First-principles data

Crystal, Symmetry, System, experimental value, Functional, Volume [Å³/atom]
cryolite-type DyNa3Cl6, "P21/c, monoclinic", -, "volume = 25.48 Å³/atom (293 K, diffraction)", DFT (PBE), 26.3
half-Heusler NiYSb, -, at p = 2 GPa, NiYSb (F-43m) at ambient pressure: volume = 20.96 Å³/atom (diffraction), PET-MAD-S 1.6 (machine-learned potential), 20.7
tetragonal Al2PSb, "P-4m2, tetragonal", at p = 4 GPa, -, DFT (PBEsol), 23.3
K2AgNbO4, Amm2, -, -, DFT (r2SCAN), 16.1
trigonal AlBaGeH, "P3m1, trigonal", -, "volume = 21.32 Å³/atom (300 K, diffraction)", BLYP, 23.3
CoThI5Br, P-1, -, -, r²SCAN+U, 42.2
Li2PdCu, P-6m2, -, -, DFT (r2SCAN), 13.3
RbY2SbS5, P3, -, -, r²SCAN+rVV10, 26.4